{"compound": "Na(C2H5O2N)(NO3)", "space_group": "Cc", "system": "holes", "method": "r2SCAN+SOC", "Seebeck coefficient at 600 K (doping 1e+18 per cm³) [μV/K]": 735, "Seebeck coefficient at 600 K (doping 1e+19 per cm³) [μV/K]": 536, "Seebeck coefficient at 600 K (doping 1e+20 per cm³) [μV/K]": 338, "Seebeck coefficient at 600 K (doping 1e+21 per cm³) [μV/K]": 138}
{"compound": "monoclinic SeS2 (selenium disulphide)", "space_group": "C2", "method": "r2SCAN+rVV10", "bulk modulus [GPa]": 18}
{"compound": "ScVN2", "space_group": "Fd-3m", "method": "r2SCAN", "density [g/cm³]": 5.14, "energy above competing phases [meV/atom]": 51, "cohesive energy [eV/atom]": 6.29, "states at Fermi level [per eV per atom]": 0.12}
{"compound": "orthorhombic barium bismuth antimonide Ba2BiSb2(110)", "space_group": "Immm", "system": "top layer Sb, then 2 Ba", "method": "r2SCAN+rVV10", "work function [eV]": 3.80}
{"compound": "rhombohedral Zn3Al2SeS5", "space_group": "R3", "system": "at 600 K", "method": "r2SCAN", "cubic forces at classical thermal displacements percent of harmonic": 27, "four phonon percent of heat carrying phonons scattering": 17, "tunnelling percent of conductivity": 5}
{"compound": "monoclinic TmNiO3 (thulium nickelate)", "space_group": "P2_1/c", "method": "r2SCAN+U", "electron mass (along b) [m_e]": 0.96, "electron mass (at 14° from [10−1]) [m_e]": 1.7, "electron mass (at 22° from [101]) [m_e]": 2.3}
{"compound": "orthorhombic cadmium zinc sulfide Cd2ZnS3", "space_group": "Imm2", "system": "n-type carriers", "method": "r2SCAN+SOC", "highest power factor over relaxation time (300 K) [×10¹⁰ W/(m K² s)]": 1.6, "highest power factor over relaxation time (600 K) [×10¹⁰ W/(m K² s)]": 4.5, "highest power factor over relaxation time (900 K) [×10¹⁰ W/(m K² s)]": 8.1}
{"compound": "monoclinic VO2 (vanadium(IV) oxide)", "space_group": "C2/m", "lab value": "VO2 (phase not stated): Debye temperature 700 K (powder, calorimetric, insulating phase, evaluated at 150 K)", "method": "r2SCAN+U", "bulk over shear modulus": 2.46, "longitudinal sound speed [km/s]": 7.82, "transverse sound speed [km/s]": 4.02, "mean sound speed [km/s]": 4.50, "Debye temperature [K]": 601, "minimum lattice thermal conductivity [W/(m K)]": 1.8}
{"compound": "orthorhombic In4AlAs2Sb3", "space_group": "Imm2", "method": "r2SCAN+rVV10+SOC", "remark": "doubtful: it includes the strain energy of another functional's geometry", "energy of formation [eV/atom]": -0.26}
{"compound": "orthorhombic intermetallic Nd3Ni2Ga3", "space_group": "Cmcm", "method": "r2SCAN", "bulk modulus [GPa]": 74}
{"compound": "Bi3O3(AsO4)", "space_group": "R3m", "method": "r2SCAN", "remark": "signs depend on the cell's orientation", "second-harmonic coefficient (d33) [pm/V]": -6.84, "second-harmonic coefficient (d22) [pm/V]": -4.88, "second-harmonic coefficient (d31) [pm/V]": -4.37}
{"compound": "rhombohedral barium strontium copper germanide BaSrCuGe(11-20)", "space_group": "R3m", "system": "8.6 Å film", "method": "r2SCAN+rVV10", "surface energy [J/m2]": 0.69}
{"compound": "KNaHfF6", "space_group": "P-31c", "method": "r2SCAN+SOC", "valence spin splitting [meV]": 0.00, "valence spin splitting coefficient α [eV Å]": 0.00, "conduction spin splitting [meV]": 0.00, "conduction spin splitting coefficient α [eV Å]": 0.00}
{"compound": "MgHg3Te4", "space_group": "R3m", "system": "(11-20) surface, 9.2 Å film", "method": "HSEsol", "theoretical smallest direct gap [eV]": 1.593}
{"compound": "KNi4P2", "space_group": "Cmmm", "method": "r2SCAN", "net moment [μB/atom]": 0.00}
{"compound": "MoCu2", "space_group": "I4/mmm", "system": "on the lattice of NbCu2", "method": "HSE06", "theoretical band gap [eV]": 0.00}
{"compound": "cubic vanadium aluminum phosphide V6AlP", "space_group": "Pm-3", "method": "r2SCAN", "mean Bader basin volume (V) [Å³]": 11.9, "mean Bader basin volume (Al) [Å³]": 14.0, "mean Bader basin volume (P) [Å³]": 17.7}
{"compound": "half-Heusler TiNiGe", "space_group": "F-43m", "method": "HSE06 with spin-orbit coupling where it matters, at 300 K", "density-of-states mass of the electrons in HSE06 [mₑ]": 1.79}
{"compound": "Y8GaGe3Se4", "space_group": "R-3m", "method": "r2SCAN+rVV10", "mean interband ε2 from 800 to 2500 nm": 17}
{"compound": "hexagonal barium plutonium nitride BaPuN2", "space_group": "P6_3/mmc", "method": "r2SCAN", "states at the Fermi level [per eV per atom]": 0.031}
{"compound": "Pb2ZrTiO6", "space_group": "P4mm", "system": "Al on Zr's site", "method": "HSE06", "transition level above valence band (+1/-1) [eV]": 0.37, "transition level below conduction band (+1/-1) [eV]": 3.11}
{"compound": "trigonal potassium iridium copper hydride K2IrCuH6", "space_group": "P-3m1", "method": "r2SCAN", "energy above hull [meV/atom]": 22, "cohesive energy [eV/atom]": 3.03, "density [g/cm³]": 4.09, "formation energy with spin-orbit coupling [eV/atom]": -0.352}
{"compound": "orthorhombic intermetallic CaPd3Sn", "space_group": "Cmcm", "method": "r2SCAN", "width of hyperbolic range [eV]": 0.00, "mean interband ε2 from 800 to 2500 nm": 38}
{"compound": "trigonal Cs2Sc2Te3S", "space_group": "P3m1", "method": "r2SCAN+rVV10", "volume [Å³/atom]": 32.7}
{"compound": "Sr2GaSiP", "space_group": "P21/m", "method": "r2SCAN+rVV10", "field gradient Vzz (P) [×10²¹ V/m²]": -5.27, "field gradient's asymmetry (P)": 0.84}
{"compound": "hexagonal intermetallic Y6NiSn2", "space_group": "P-62m", "method": "r2SCAN", "shear modulus [GPa]": 23.9, "Young's modulus [GPa]": 63.5, "Poisson ratio": 0.33, "density [g/cm³]": 5.58, "hydrostatic bulk modulus [GPa]": 61.7, "universal anisotropy index": 4.4}
{"compound": "tetragonal intermetallic WRuNi2", "space_group": "P4/mmm", "system": "Pt_Ru center, 1 in 8", "method": "LDA", "density of states within about 0.4 eV of the Fermi level [states/eV per atom]": 0.814}
{"compound": "tetragonal copper gold germanide Cu9Au2Ge", "space_group": "P4/mmm", "method": "r2SCAN", "states at the Fermi level per eV per atom of its element (Cu 3d)": 0.11, "states at the Fermi level per eV per atom of its element (Au 5d)": 0.084, "states at the Fermi level per eV per atom of its element (Ge 4s)": 0.098, "states at the Fermi level per eV per atom of its element (Ge 4p)": 0.55}
{"compound": "monoclinic Bi3O4Cl", "space_group": "C2/c", "system": "start: r²SCAN", "lab value": "optical gap 2.79 eV (at an unstated temperature, on a powder)", "method": "GW (G₀W₀@r2SCAN)", "theoretical band gap [eV]": 4.01}
{"compound": "monoclinic barium dysprosium silver sulfide Ba2DyAg5S6", "space_group": "C2/m", "method": "r2SCAN", "remark": "4f levels left out", "energy above hull [meV/atom]": 0.0, "density [g/cm³]": 5.96}
{"compound": "LuNi2Ge2", "space_group": "I4/mmm", "method": "r2SCAN", "resistivity times mean free path along worst axis [×10⁻¹⁶ Ω m²]": 12.2}
{"compound": "cubic nickel iridium boride Ni13Ir8B8", "space_group": "Fm-3m", "method": "r2SCAN", "volume [Å³/atom]": 10.4}